Simulation summary

PBEsol+DMFT predicts that Cs2SrMnBr6 in P-3m1 has a largest lasting moment of a d shell in the paramagnet of 4.872 μB and a largest instantaneous moment of a d shell of 4.885 μB.
r2SCAN+rVV10 predicts that La2Mg2Sb3 in C2/m, No. 12 has a nearest neighbours (Mg–Sb) of 2.80 Å and a nearest neighbours (La–Sb) of 3.22 Å.
r2SCAN+rVV10 predicts that P2S7 in P-1, No. 2 has an electrons per atom (filled shells, P 3p) of 2.8, an electrons per atom (filled shells, S 3p) of 4.3 and a band centre from the valence band top (filled shells, S 3p) of -2.80 eV.
DFT (r2SCAN) gives Sc2ZnGa3 in P3m1 a mean Bader charge (Sc) of 1.44 e, a mean Bader charge (Zn) of -0.56 e and a mean Bader charge (Ga) of -0.77 e.
r2SCAN+U gives Sr3CoTa2O9 in P-3m1, No. 164 an energy above hull of 0.0 meV/atom, a density of 7.08 g/cm³ and a formation energy with spin-orbit coupling of -3.138 eV/atom.
hybrid DFT (HSE06) predicts that Ba3Tb2O5Cl2 in I4/mmm, No. 139 (remark: 4f levels left out) has a calculated least direct gap of 5.00 eV.
DFT-PBEsol gives NbRuNiAl in I-4m2 an energy of formation of -0.44 eV per atom.
DFT (r2SCAN) predicts that Y2CoPdC in P4/mmm (remark: metallic, and in good metals electrons carry most of the heat) has an electronic thermal conductivity by Wiedemann Franz at 300 K of 59 W/(m K), a bulk over shear modulus of 2.04, a longitudinal sound speed of 5.37 km/s, a transverse sound speed of 2.92 km/s, a mean sound speed of 3.26 km/s, a Debye temperature of 372 K and a minimum lattice thermal conductivity of 0.92 W/(m K).
DFT (r2SCAN) gives UBC in Cmcm, No. 63 a bulk modulus of 187 GPa.
r2SCAN+rVV10 predicts that C16H14FeN5O3S in P-1 has a mean Bader charge (Fe) of 1.25 e, a mean Bader charge (C) of 0.21 e, a mean Bader charge (O) of -0.71 e, a mean Bader charge (N) of -0.81 e, a mean Bader charge (H) of 0.14 e and a mean Bader charge (S) of -0.35 e.
DFT (LDA) predicts that SnSe in P6_3mc, No. 186 has a volume of 27.0 Å³ per atom. In experiments on SnSe (Fm-3m), the volume is 27.27 Å³/atom (diffraction).
DFT (r2SCAN) gives Rb2SiH2F4 in C2/m, No. 12 a gap slope with pressure of 178 meV/GPa, a calculated gap slope with log volume of -4.16 eV, a calculated least direct gap slope with log volume of -4.21 eV and a hydrostatic bulk modulus of 23.4 GPa.